First-principles data

FeGaNa2Te4 (I-42m) by r2SCAN+rVV10 -> theoretical density 5.05 g/cm³, energy of cohesion 3.07 eV/atom
FHgO2Sc (Pmmm) by HSE06 (remark: without LO-TO splitting) -> maximum zone-center phonon frequency (no LO-TO splitting) 765 1/cm
ordered Sn0.5Ge0.5O2 (C2/m) by PBE (remark: doubtful) -> directional harmonic mean hole mass ⟨1/mh*⟩⁻¹ 2.837 m_e
AgZn2 (I4/mcm) by PBE -> cell volume per atom 17.2 Å³/atom
AlSb (F-43m), +1.5% biaxial strain in the (001) plane by PET-OMat-S (machine-learned potential) -> cell volume per atom 30.7 Å³/atom [measured: unstrained AlSb (F-43m): volume 28.86 Å³/atom (diffraction)]
half-Heusler PdSbSc, pressurized to 6 GPa by LDA -> cell volume per atom 19.3 Å³/atom
LaN5Si3 (P212121) by Boltzmann equation in r2SCAN -> coherence fraction κC/(κP + κC) at 300 K from r2SCAN BTE calculations 7 %, orientationally averaged κ_lat at 300 K from r2SCAN 7.81 W/(m·K), average frequency-normalised phonon linewidth at 300 K (Boltzmann transport, r2SCAN) 0.9 % [measured: thermal conductivity 4.1 W/(m K) (ceramic)]
Cs2Tl2IBr3 (R-3m) by r2SCAN+rVV10 -> theoretical density 5.06 g/cm³, energy of cohesion 2.93 eV/atom
InLaMo2O8 (P4/nnc) by HSE06 -> calculated smallest direct gap 3.67 eV
hafnium ditelluride (P-3m1), isolated sheet, 3-layer slab by PBE+D3(BJ) -> cleaving energy 0.55 J m-2
HgNbO5Tl3 (Cm) by r2SCAN+rVV10 -> formation enthalpy -1.43 eV/atom
As6Re3Sn (Cmce) by r2SCAN+rVV10 -> theoretical density 10.82 g/cm³, decomposition energy ΔEd (compound minus competing phases) -9 meV per atom, energy of cohesion 4.70 eV/atom
lanthanum chloride (Fm-3m) by SCAN -> formation enthalpy -2.46 eV/atom [measured: LaCl3 (P63/m): formation enthalpy -1072.2 kJ/mol (298 K)]
Cd2Li7Lu7O16 (Cm) by HSE06 -> formation enthalpy -2.75 eV/atom
BaGeO6Te (P312) by HSE06 -> calculated VBM–CBM gap 5.03 eV
ordered MnBr0.5Cl1.5 (P21) by r2SCAN+U+rVV10 -> cell volume per atom 23.1 Å³/atom
GaN8Sc5Y2 (P4/mmm) by PET-MAD-S 1.6 (machine-learned potential) (remark: without LO-TO splitting) -> maximum zone-center phonon frequency (no LO-TO splitting) 642 1/cm
BrInSb2Se4 (C2/m) by a calculation of effective masses (r2SCAN on HSE06+D3's structure, without spin-orbit coupling) -> mh* along the lightest direction 0.38 m_e, hole effective mass in the heaviest direction 2.02 m_e, splitting between the top two valence bands at the VBM 0.45 eV, smallest splitting between the lowest and next conduction bands near the conduction band minimum 0.17 eV, closest approach in energy of the top valence band to the next lower band around the VBM 0.18 eV
AuBiLi2Se3 (Cc) by r2SCAN+rVV10 -> formation enthalpy -0.72 eV/atom
Cu3HfLiS4 (P-43m) by DD-r2SCANH with spin-orbit coupling -> DD-r2SCANH minimum direct gap minus fundamental gap 0.05 eV
B2CY (Pbam) by r2SCAN -> theoretical density 4.73 g/cm³, decomposition energy ΔEd (compound minus competing phases) -8 meV per atom, energy of cohesion 6.64 eV/atom, total density of states (TDOS) at EF 0.20 per eV per atom
iron oxychloride (Pmmn) by r2SCAN+rVV10 -> theoretical density 3.68 g/cm³, decomposition energy ΔEd (compound minus competing phases) 7 meV per atom, energy of cohesion 4.50 eV/atom [measured: density 3.606 g/cm³ (single crystal, X-ray density)]
InGaAl2N4 (P-42m), -1.6% uniaxial strain along [001] by PBEsol -> directional harmonic mean hole mass ⟨1/mh*⟩⁻¹ 0.486 m_e, E_strain 1.320 meV per atom, σ_uniaxial (tensile > 0) -2.121 GPa
FeNi4Y (Cmmm) by PBEsol -> maximum local magnetic moment 2.52 μ_B, magnetization 0.57 T, absolute value of the spin polarization at EF 41 %, lowest energy among non-FM spin configurations, referenced to FM 99 meV per magnetic atom [measured: FeNi4Y (alloy, P6/mmm): saturation moment per atom 0.6667 μB (4 K, magnetometry up to 21 kOe)]